Calculated properties

crystal & symmetry & system & method & volume per atom [Å^3/atom] & experiment \\
\hline
K3LiF4 & Pm-3m & - & r2SCAN & 17 & - \\
trigonal Al$_3$Fe$_2$Li$_3$Mn$_4$ & P-3m1, no. 164 & - & r2SCAN & 14 & - \\
monoclinic FO$_6$U$_3$ & C2/m, no. 12 & - & r2SCAN & 12 & - \\
ilmenite O$_3$SnTi & - & - & r2SCANh & 16 & - \\
tetragonal BeS$_2$Zn & P-4m2, no. 115 & -3.6% uniaxial strain along [001] & PBEsol & 16 & - \\
orthorhombic CaCo$_2$O$_6$Pt & Cmmm, no. 65 & - & r2SCAN & 10 & - \\
double perovskite Ba$_2$MgMoO$_6$ & - & - & r2SCAN & 13 & - \\
fluorite-type cobalt disilicide & Fm-3m, no. 225 & - & r2SCAN & 13 & volume = 12.87 Å³/atom (diffraction) \\
orthorhombic B$_5$F$_3$O$_7$Sn & Cmc2$_1$, no. 36 & - & r2SCAN & 11 & - \\
rhombohedral Re$_4$SiV$_3$ & R-3m, no. 166 & - & r2SCAN & 14 & - \\
trigonal Ba$_5$Mo$_2$O$_{15}$Tc$_2$ & P-3m1, no. 164 & - & r2SCAN+U & 14 & - \\
tetragonal AuGa$_4$Pt & P4/mmm, no. 123 & - & r2SCAN & 18 & - \\
2H-tungsten(IV) selenide & - & - & r2SCAN+D4 & 21 & volume = 20.15 Å³/atom (diffraction) \\
orthorhombic Cu$_2$HfTe$_4$Tl$_2$ & Ibam, no. 72 & - & r2SCAN+rVV10 & 29 & - \\
monoclinic zinc tungsten oxide & - & - & PBEsol & 11 & volume = 11.03 Å³/atom (diffraction) \\
tetragonal magnesium imide & P4/nmm, no. 129 & - & rev-vdW-DF2 & 11 & MgNH (P6/m): volume = 11.87 Å³/atom (300 K, diffraction) \\